At the r2SCAN meta-GGA level, Y2PdIn3 in Pmm2 shows an yttrium 4d density of states at the Fermi energy per eV per yttrium atom of 0.86, a palladium 4d density of states at the Fermi energy per eV per palladium atom of 0.23, an indium 5s density of states at the Fermi energy per eV per indium atom of 0.032 and an indium 5p density of states at the Fermi energy per eV per indium atom of 0.30.
At the HSEsol level, Sr2CoIrIn4 in Amm2 shows a calculated VBM–CBM gap of 0.0 eV.
According to HSE06 hybrid DFT, a pair made of an In vacancy and a Sn atom occupying an In lattice site in IGZO in P2/m (alloy in an ordered configuration) has a binding energy (positive if bound) for Fermi energy at mid-gap of 1.22 eV and a binding energy (positive if bound) for Fermi energy at the conduction band edge of 1.22 eV.
At the r2SCAN meta-GGA level, Ba3SrMg8 in P3m1 shows a Mg–Mg nearest-neighbor distance of 3.20 angstrom, a nearest-neighbour bond length d(Ba–Mg) of 3.77 angstrom and a nearest-neighbour bond length d(Sr–Mg) of 3.77 angstrom.
At the r2SCAN meta-GGA level, Na3Ga3Te2O12 in Ia-3d shows a m*_DOS (electrons) of 0.37 m_e, a N_C (300 K) of 5.7e+18 cm⁻³, a splitting between the lowest and second-lowest conduction bands of 1.63 eV, an effective mass (holes) of 5.9 m_e, a valence band DOS mass of 8.0 m_e and an effective DOS N_v (T = 300 K) of 5.7e+20 cm⁻³.
At the r²SCAN+rVV10 level, BaAgAmSe3 in Cmcm shows an Am atomic magnetic moment μ(Am) of 6.04 μB.
At the HSE06 hybrid DFT level, I-copper tungsten sulfide shows a calculated direct gap E_g^dir of 2.69 eV and a calculated band gap including spin-orbit coupling of 2.32 eV. When it is measured, the band gap is 2.1 eV (powder, diffuse reflectance).
According to HSE06 hybrid DFT, Eu(NH3)2Br2 in C2/m has a calculated direct gap E_g^dir of 2.79 eV.
At the r2SCAN meta-GGA level, Pd8SbAs2 in C2/m shows a ρλ along the worst axis of 22.9 ×10⁻¹⁶ Ω m².
At the evGW0@r²SCAN level, MoCl6 in P-31m (external pressure of 1 GPa) shows a calculated minimum direct band gap of 2.636 eV.
According to SevenNet-l3i5 (machine-learned potential), a neutral S-on-Cu antisite in SrCu2GeS4 in P3221 (24-atom cell, from the pure elements) has a formation energy E_f of 1.3 eV.
According to HSE06 hybrid DFT, Cu3Al3SiSe8 in P-4 has a magnetization M of 0.0 Bohr magnetons per atom.
According to r2SCAN meta-GGA, TiP4O12 in C2/c has a Ti-site V_zz of -4.68 ×10²¹ V/m², a (V_xx − V_yy)/V_zz at the Ti site of 0.40, a Ti quadrupolar coupling magnitude of 27.9 MHz and a highest-frequency Ti NQR line of 5.89 MHz.
At the r²SCAN+rVV10 level, Cs2KPtO2 in Pnnm shows a K quadrupolar coupling magnitude of 9.26 MHz, a highest-frequency K NQR line of 4.76 MHz, an O-site V_zz of -7.14 ×10²¹ V/m², a (V_xx − V_yy)/V_zz at the O site of 0.23, an O quadrupolar coupling magnitude of 4.42 MHz and a highest-frequency O NQR line of 1.31 MHz.
According to HSE06 hybrid DFT, rock-salt RbH in Fm-3m has a calculated direct gap E_g^dir of 3.90 eV and a calculated band gap including spin-orbit coupling of 3.90 eV. When it is measured, the optical gap is 4.91 eV (at an unstated temperature, by optical transmission) and the band gap is 4.91 eV (powder, optical transmission).
At the r2SCAN meta-GGA level, HgSi4C4 in P3m1 shows a heat of formation of -0.1 eV atom⁻¹.
According to HSEsol, MnPtFe6 in P-6m2 has a calculated VBM–CBM gap of 0.0 eV.
At the r2SCAN meta-GGA level, La4YMg3 in P4/mmm shows a nearest-neighbour bond length d(La–Mg) of 3.43 angstrom and a nearest-neighbour bond length d(La–Y) of 3.68 angstrom.
According to r²SCAN + SOC, silver fluoride in P63/mmc (remark: The undoped crystal's own electrons and holes change the coefficient by 10 μV/K or more up to 10¹⁹ per cm³ at 300 K, up to 10²⁰ at 600 K and up to 10²¹ at 900 K, and the second set's often at heavier doping and lower temperature too. Those values, of which some even have their sign reversed, hang on the gap, and on giving electrons and holes the same relaxation time. r2SCAN usually makes a gap too narrow. HSE06 gives these bands a gap of 1.43 eV) has an intrinsic thermopower at room temperature of -158 μV/K, an intrinsic thermopower at 600 K of -100 μV/K and an intrinsic thermopower at 900 K of -87 μV/K.
At the r2SCAN meta-GGA level, TiRhGe in Pnma shows a ρλ along the worst axis of 22.5 ×10⁻¹⁶ Ω m².
At the optB88-vdW level, MgLaZnIn2 in I-4m2 shows an electronic DOS in a window of about ±0.4 eV centered on the Fermi energy of 0.386 states/eV per atom.
At the r²SCAN with HSE06 band edges level, an Al atom occupying a Mg lattice site in ordered Mg0.75Zn0.25O in P-43m (at the allowed chemical potentials that minimize its formation energy) (remark: further charges may be stable) shows a formation energy at the VBM for charge state +1 of -3.32 eV and a formation energy at the VBM for charge state 0 of 1.01 eV.
At the r2SCAN meta-GGA level, Rh2CuB in Cmcm shows an electrical resistivity along the a axis at room temperature of 9.3 μΩ·cm, a ρ_b(300 K) of 23 μΩ·cm and a c-axis resistivity at room temperature of 14 μΩ·cm.
At the r2SCAN meta-GGA level, Hf2FeNiBi2 in I-42d (at 600 K) shows a cubic anharmonic force as a percentage of the harmonic force at classical thermal displacements of 18, a four-phonon share of heat-carrying phonon scattering in per cent of 8 and a Wigner coherence term as a percentage of total κ_L of 5.
At the r²SCAN + SOC level, Cu2InAlS4 in I-4 (remark: The undoped crystal's own electrons and holes change the coefficient by 10 μV/K or more up to 10¹⁸ per cm³ at 900 K, and the second set's often at heavier doping and lower temperature too. Those values hang on the gap, and on giving electrons and holes the same relaxation time. r2SCAN usually makes a gap too narrow. HSE06 gives these bands a gap of 2.06 eV) shows an intrinsic thermopower at 900 K of -494 μV/K.
According to r2SCAN meta-GGA, La4CNF2 in P2/m has a wavelength of the reflectance dip of 470 nm and a reflectance at the dip minimum of 17 %.
At the r2SCAN meta-GGA level, SrTcPH in P4/nmm shows an unscreened plasma energy of the conduction electrons of 3.57 eV, a smallest principal Drude plasma energy ħω_p of 0.92 eV, a first (lowest) plasmon energy of 5.58 eV, a solar absorptance at zero transmittance of 60 %, a daylight transmission at 10 nm thickness of 39 % and a bandwidth of hyperbolic dispersion of 0.08 eV.
According to r²SCAN+rVV10, Rb3AuAt2 in Immm has an energy above hull (E_hull) of 50 meV atom⁻¹, a density of 5.01 g cm⁻³ and a formation energy with SOC of -0.950 eV atom⁻¹.
At the r2SCAN meta-GGA level, Mn22NiC6 in Fm-3m shows a mean net atomic charge of Mn from Bader analysis of 0.44 e, a mean net atomic charge of Ni from Bader analysis of -0.51 e and a mean net atomic charge of C from Bader analysis of -1.51 e.
At the r2SCAN meta-GGA level, CrMnCuAu in I-4m2 shows a Mn quadrupolar coupling magnitude of 12.9 MHz, a highest-frequency Mn NQR line of 3.87 MHz, a Cu-site V_zz of -1.93 ×10²¹ V/m², a (V_xx − V_yy)/V_zz at the Cu site of 0.00, a Cu quadrupolar coupling magnitude of 10.3 MHz and a highest-frequency Cu NQR line of 5.14 MHz.
According to DFT (PBEsol), HfNi4Al3 in P4/mmm has a density of 8.023 g cm⁻³, an average nearest-neighbour interatomic distance of 2.529 angstrom, a lattice parameter along the a axis of 4.161 angstrom, a c lattice constant of 5.907 angstrom and a Ni-site bond length averaged over the 13 nearest neighbours of 2.691 angstrom.
According to r2SCAN meta-GGA, Sc6BBi2 in Fm-3m has a wavelength of the reflectance dip of 480 nm and a reflectance at the dip minimum of 40 %.